Computed values

Calculations on ZrNbCN in P4/mmm, #123 with DFT (PBEsol) yield an entropy at 298.15 K of 72.40 J/(mol K).

With DFT (r2SCAN), we obtain for Ti2WMoC3 in Cm a ΔE$_{hull}$ of 52 meV atom⁻¹, an E$_{coh}$ of 7.14 eV atom⁻¹, an electronic DOS g(E$_{F}$) of 0.34 per eV per atom, a Sommerfeld parameter γ from the bare DOS at E$_{F}$ of 5.60 mJ/(mol K²), a crystallographic density D$_{x}$ of 8.65 g/cm3 and a SOC-corrected formation energy of -0.593 eV atom⁻¹.

With DFT (r2SCAN), we obtain for BaPtSb in P$\bar{6}$m2, #187 a SC gap of 0.28 meV, a superconducting gap spread of 40 %, a λ$_{L}$ of 59 nm, a SC coherence length (ξ) of 270 nm, a γ (with electron-phonon mass enhancement) of 6.8 mJ/(K² mol of formula units) and a spin-summed Fermi-level DOS of 0.57 per eV per atom. Measurements on it find a Sommerfeld coefficient of 6.87 mJ/(mol K²) (by heat capacity, on single crystals).

With PBEsol+DMFT, we obtain for Ta$_{3}$Mo in P4/nmm, #129 a Sommerfeld constant of 11.376 mJ/(mol K²).